Sr4Mg3 in P6/mmm
functional: r2SCAN
mean Bader charge (Sr): 0.67 e
mean Bader charge (Mg): -0.89 e

PtCuSb2 in P-3m1, on the lattice of NiCuSb2
functional: rSCAN
remark: doubtful
mean Fermi velocity: 8.604 10⁵ m/s

triclinic SnMgP2O7 in P-1
functional: r2SCAN + SOC
valence spin splitting: 0.00 meV
valence spin splitting coefficient α: 0.00 eV Å
conduction spin splitting: 0.00 meV
conduction spin splitting coefficient α: 0.00 eV Å

open-framework silicon (Si24), +0.5% biaxial strain in the (010) plane
functional: HSE06
remark: without LO-TO splitting
highest zone-center phonon frequency: 540 cm⁻¹
measured: unstrained Si (Fd-3m): highest zone-centre phonon 521 cm⁻¹ (at room temperature, by Raman spectroscopy)

trigonal Zn5O4 in P3m1
functional: r2SCAN
net magnetic moment: 0.00 μB per atom

orthorhombic calcium indium sulfide (CaIn2S4) in Imma
functional: r2SCAN
field gradient Vzz (Ca): -0.99 ×10²¹ V/m²
field gradient's asymmetry (Ca): 0.37
quadrupole coupling size (Ca): 0.975 MHz
highest NQR line (Ca): 0.206 MHz

tetragonal Ba5Si3F in I4/mcm
functional: r2SCAN
interband ε2 (3 eV): 7.9
interband ε2 (5 eV): 5.2

trigonal Zn2PbCs3F9 in P-3m1
functional: r2SCAN + SOC
valence spin splitting: 0.00 meV
valence spin splitting coefficient α: 0.00 eV Å
conduction spin splitting: 0.00 meV
conduction spin splitting coefficient α: 0.00 eV Å

LaAuZn2Ga in I-4m2
functional: PBEsol
lowest optical phonon at the zone centre (negative if imaginary): 45.09 cm⁻¹

tetragonal Ru2AcSi2 in I4/mmm
functional: r2SCAN
states at the Fermi level: 0.31 per eV per atom

Rb2HgZn2Se4 in C2/m
functional: r2SCAN+rVV10
electrons per atom (filled shells, Se 4p): 5.2
band centre from the valence band top (filled shells, Se 4p): -2.45 eV

wurtzite cadmium selenide
functional: PBEsol
lowest optical phonon at the zone centre (negative if imaginary): 32.98 cm⁻¹